Computed values

At the HSE06 + SOC level, CB electrons in orthorhombic SnO (space group No. 64) shows a S (900 K, doping 1e+18 cm⁻³) of -626 uV/K, a S (900 K, doping 1e+19 cm⁻³) of -429 uV/K, a S (900 K, doping 1e+20 cm⁻³) of -237 uV/K and a S (900 K, doping 1e+21 cm⁻³) of -91 uV/K.
At the r2SCAN meta-GGA level, Nb3CoFe2 (space group P4/mmm) shows a R at 589 nm of 54.57 %, a RI at 589 nm of 3.408, an imaginary part of the refractive index at 589 nm of 3.252, a RI at 193 nm of 1.025 and an imaginary part of the refractive index at 193 nm of 2.637.
At the r2SCAN + SOC level, monoclinic FePSe (space group No. 14) (remark: The undoped crystal's own electrons and holes change the coefficient by 10 μV/K or more up to 10¹⁸ per cm³ at 300 K, up to 10²⁰ at 600 K and up to 10²⁰ at 900 K, and the second set's often at heavier doping and lower temperature too. Those values, of which some even have their sign reversed, hang on the gap, and on giving electrons and holes the same relaxation time. r2SCAN usually makes a gap too narrow. HSE06 gives these bands a gap of 0.94 eV) shows an undoped Seebeck coefficient at 300 K of 91 uV/K, an undoped Seebeck coefficient at 600 K of 27 uV/K and an undoped Seebeck coefficient at 900 K of -16 uV/K.
According to r2SCAN meta-GGA, Gd3WB7 (space group Cmcm) has a N(E_F) of 0.17 per eV per atom.
At the r2SCAN meta-GGA level, orthorhombic ordered NaBr0.25Cl0.75 (space group No. 38) (remark: doubtful: two programs disagree under PBEsol) shows a lattice parameter along the a axis of 4.615 angstrom, a unit-cell edge length b of 10.38 angstrom and a lattice parameter c of 10.65 angstrom.
According to the study of a defect (r2SCAN+rVV10, against HSE06's band edges, with one trapped carrier's self-interaction removed), substitutional antimony on the selenium site (SbSe) in monoclinic Mg2HgSe3 (space group No. 9) has a defect formation energy at mid-gap under the most favorable growth conditions of 1.89 eV.
At the r2SCAN meta-GGA level, Na2TmWO4(PO4) (space group Ibca) shows a per-atom electron population of the occupied O(2p) states of 4.9 and a centre of gravity of the occupied O 2p states with respect to the top of the valence band of -1.91 eV.
At the DFT (PBEsol) level, B20 MnSi (space group No. 198) (at a pressure of 5 GPa) shows a magnetic moment per atom of 0.43 μB/atom. Experiment gives MnSi (cubic B20, P213) at ambient pressure a saturation moment per atom of 0.2 μB (single crystal, SQUID magnetometry).